Calculated properties

formula & space group & system & theory & remark & result & expt. \\
\hline
Mn2CoAl & F-43m & -1.5% biaxial strain in the (110) plane & r2SCAN & doubtful: the run may have ended in a false, metastable or unconverged electronic or spin state & total magnetic moment per atom 2.00 μB per atom & unstrained Mn2CoAl (F-43m): saturation moment per atom 0.4825 μB (polycrystal, spontaneous magnetisation from isotherms at 2 K up to 10 T) \\
triclinic BiRuO$_{5}$ & P1 & - & r²SCAN+rVV10 & - & single-layer electron affinity 6.63 eV; monolayer total magnetic moment 1 μB per formula unit; monolayer thickness between outermost atomic centers 5.86 Å; interlayer spacing in the crystal 7.44 Å; shortest interlayer contact distance d$_{min}$ 2.71 Å & - \\